PBE gives W$_7$Ta in Pm$\bar{3}$ a ΔE$_f$ of 0.1 eV atom⁻¹. r²SCAN gives Ag$_6$V$_2$F$_9$ in C2/c a ρ of 6.39 g/cm^3, a formation energy ΔE$_{cp}$ relative to the most competing phases of 25 meV per atom, an E$_{coh}$ per atom of 4.00 eV atom⁻¹ and a Fermi-level density of states of 0.24 per eV per atom. r²SCAN gives cubic Laves phase LaOs$_2$ a ρ of 14.98 g/cm^3, a formation energy ΔE$_{cp}$ relative to the most competing phases of 87 meV per atom, an E$_{coh}$ per atom of 6.75 eV atom⁻¹ and a Fermi-level density of states of 1.07 per eV per atom. In experiments on LaAgSb2 (P4/nmm), the Debye temperature is 260 K (layered tetragonal Sb-square-net structure, single crystal, calorimetric, relaxation calorimetry). PBEsol gives LaAgSb$_2$ in P4/nmm a C$_{44}$ of 39.29 GPa, a Poisson's ratio (Voigt–Reuss–Hill average) of 0.284, a longitudinal acoustic velocity (polycrystalline average) of 3.847 km/s, a v$_t$ (polycrystal) of 2.114 km/s and a Θ$_D$ (elastic) of 238.3 K.